Calculated properties

NiSnPoO in P4/nmm by r²SCAN+rVV10 -> atomic volume 23.3 A^3/atom
LiVCoAl in F-43m by revPBE0 -> atomic volume 11.6 A^3/atom
HfAgCu in P4/nmm by GGA-PBEsol -> atomic volume 16.3 A^3/atom
Cd3Zn4S6Se in R3m by GGA-PBEsol -> atomic volume 21.9 A^3/atom
RbKZnS in F-43m by AM05 -> atomic volume 28.5 A^3/atom
Na6PuO6 in R-3 by r²SCAN -> atomic volume 13.8 A^3/atom
YTa2Co9 in R-3m by r²SCAN -> atomic volume 13.1 A^3/atom
TiNiPt2 in I4/mmm by r²SCAN -> atomic volume 14.0 A^3/atom
CaNbO3 in Pnma by r²SCAN+rVV10 -> atomic volume 12.1 A^3/atom
Cr6SnP in Pm-3 by r²SCAN+rVV10 -> atomic volume 12.3 A^3/atom
Sc3AgGa12 in P4/mmm by r²SCAN -> atomic volume 17.1 A^3/atom
Ag3Au2Zn2 in Immm by r²SCAN -> atomic volume 16.7 A^3/atom
Sr6Cd2As2S5 in R-3m by r²SCAN+rVV10 -> atomic volume 26.7 A^3/atom
SnBi4S7 in Cm, -4.5% uniaxial strain along [100] by HSE -> atomic volume 26.0 A^3/atom
C7H8N4S in P2_1 by r²SCAN+D3(BJ) -> atomic volume 9.9 A^3/atom; vs experimental value: volume 10.49 Å³/atom (296 K, diffraction)
TeO2 in Fdd2 by HSE -> atomic volume 16.2 A^3/atom; vs experimental value: TeO2 (P41212): volume 14.66 Å³/atom (diffraction)
BiO2 in P4_2/mnm, started as rutile by MACE-MPA-0 (machine-learned potential) -> atomic volume 15.9 A^3/atom; vs experimental value: BiO2 (P21/m): volume 23.80 Å³/atom (298 K, diffraction)
WReFe2Pt4 in P4/mmm by r²SCAN -> atomic volume 14.3 A^3/atom
Ti2Si2O7 in C2/m by MACE-MPA-0 (machine-learned potential) -> atomic volume 11.3 A^3/atom
La2Nb3O9 in Imma by GGA-PBEsol -> atomic volume 13.6 A^3/atom
TbB4 in P4/mbm by revPBE -> atomic volume 10.4 A^3/atom; vs experimental value: volume 10.25 Å³/atom (diffraction)
KBaBr3 in R-3 by r²SCAN -> atomic volume 42.8 A^3/atom
ScGaN2 in Cm, -2% uniaxial strain along [010] by GGA-PBEsol -> atomic volume 12.2 A^3/atom
Mg2Ru5B4 in Pbam by r²SCAN -> atomic volume 11.2 A^3/atom; vs experimental value: volume 11.25 Å³/atom (diffraction)
NaPbIrH6 in P3m1 by TM -> atomic volume 11.0 A^3/atom
BaAlGeF in P4/nmm by SG4 -> atomic volume 21.4 A^3/atom
pyrochlore In2Ir2O7 by GGA-PBEsol -> atomic volume 11.4 A^3/atom
K3Pr2HoTe6 in C2/m by r²SCAN+rVV10 -> atomic volume 36.5 A^3/atom
MgHf3N4 in Pm-3m by r²SCAN -> atomic volume 11.3 A^3/atom
HfP2Se6 in P-31c by r²SCAN+rVV10 -> atomic volume 27.1 A^3/atom
Pb2Sn2Se3Te in Cm by LDA -> atomic volume 27.6 A^3/atom
NbW2Se2S4 in R3m by r²SCAN+rVV10 -> atomic volume 19.4 A^3/atom